DFT results

r²SCANh gives rhombohedral NiO (R-3m) ([1-100] axis strained uniaxially by -1%) (remark: doubtful: the step to a band edge, which was taken from another method's bands, may not hold here) a calculated electronic band gap of 3.97 eV. In experiments on unstrained NiO (R-3m), the band gap is 4.0 eV (powder, O K-edge x-ray emission and absorption).
DFT (r2SCAN) gives orthorhombic Fe4Rh3Pt (Pmma) an average atomic basin volume of iron from Bader analysis of 10.2 Å^3, an average atomic basin volume of rhodium from Bader analysis of 16.4 Å^3 and an average atomic basin volume of platinum from Bader analysis of 18.6 Å^3.
r²SCAN+rVV10 with HSE06 band edges predicts that the O(Te) defect in B8 MgTe (optimal growth conditions for forming the defect) has a formation energy for EF in the middle of the band gap of 2.17 eV.
DFT (r2SCAN) gives the (100) surface plane of tetragonal KInTe2 (I4/mcm) (8.6 Å thick film) a calculated electronic band gap of 1.93 eV.
DFT (r2SCAN) gives La5Au2In (I4/mcm) a Vzz(In) of -1.74 ×10²¹ V/m², an EFG asymmetry (In) of 0.00, a magnitude of the In quadrupole coupling constant of 32.5 MHz and a highest pure quadrupole resonance frequency of indium of 5.42 MHz.
DFT (r2SCAN) predicts that monoclinic EuZn7Ni8(CN)32 (C2) has an enthalpy of formation of 0.14 eV atom⁻¹.
DFT (r2SCAN) predicts that rhombohedral Ni3PdPt3 (R-3) has an average atomic basin volume of nickel from Bader analysis of 10.4 Å^3, an average atomic basin volume of palladium from Bader analysis of 14.2 Å^3 and an average atomic basin volume of platinum from Bader analysis of 16.2 Å^3.
PBEsol+DMFT gives orthorhombic Ca3MnCo2Ru3P6 (F222) a long-time d-shell moment in the paramagnet (maximum over sites) of 0.325 μB, a largest instantaneous d-shell magnetic moment of 1.919 μB and a ratio of the quasiparticle effective mass to the band mass of 1.207.